Task: estimate the r2SCAN result for BeCN2 (I-4m2).
Answer: wavenumber of the most intense Raman band 1376 cm^-1, percentage contribution of the strongest mode to the total integrated Raman intensity 80, scattering efficiency of the strongest Raman-active phonon 370 ×10⁻⁹ per cm per sr, differential Raman cross section per unit volume summed over all lines 460 ×10⁻⁹ per cm per sr and isotropic average of the electronic dielectric tensor 3.49

Task: estimate the r2SCAN result for Sc4MgFe (F-43m).
Answer: magnetic moment per atom 0.07 μB per atom

Task: estimate the r2SCAN result for Zr5PdZn4 (P4/mmm).
Answer: bulk elastic modulus 119 GPa

Q: What does r2SCAN give for MnZr6Te2 (P-62m)?
A: The formation energy from the elements is -0.55 eV per atom.

Task: estimate the r2SCAN shifted to the HSE06 gap result for SrNiUSe3 (Cmcm).
Answer: calculated absorption onset energy minus bandgap 0.17 eV, direct absorption edge (α = 10 μm⁻¹) 1.26 eV, α_direct at λ = 589 nm 20 per μm and theoretical maximum power conversion efficiency of a 0.5 μm thick solar cell from direct absorption 27.3 %

Task: estimate the r2SCAN with HSE06 band edges result for Ta2AlC on H-terminated diamond(001) (remark: this method failed its lab check).
Answer: electron injection barrier 4.94 eV and hole injection barrier 0.36 eV

Q: What does EAM (force field) give for Fe8PtPdCo2 (C2/m)?
A: The atomic volume is 11.8 Å³/atom.

Q: What does r2SCAN+rVV10 give for anti-PbCl2-type Rb2S (300 K)?
A: The lattice thermal conductivity along the a axis is 0.61 W/(m·K), the κ_L along b is 0.70 W/(m·K) and the LTC along the c-axis is 0.76 W/(m·K).

Q: What does HSE06 + spin-orbit coupling give for p-type carriers in CuLaBaSe3 (Cmcm)?
A: The Seebeck coefficient at 900 K and a carrier concentration of 1e+18 cm⁻³ is 678 uV/K, the Seebeck coefficient at 900 K and a carrier concentration of 1e+19 cm⁻³ is 480 uV/K, the Seebeck coefficient at 900 K and a carrier concentration of 1e+20 cm⁻³ is 286 uV/K and the Seebeck coefficient at 900 K and a carrier concentration of 1e+21 cm⁻³ is 121 uV/K.

Task: estimate the WC result for LaRh3B (Pm-3m).
Answer: atomic volume 15.2 Å³/atom
As measured, it has a volume of 15.42 Å³/atom (diffraction).

Task: estimate the r2SCAN result for the dilute limit of Si doping in Zr5Te4 (I4/m) (remark: it replaces Te; with a chemical potential of -2.06 eV for the replaced atom).
Answer: solution enthalpy referenced to the pure solute element -0.57 eV

Q: What does r2SCAN give for RhCo (P4/mmm)?
A: The atomic volume is 12.7 Å³/atom.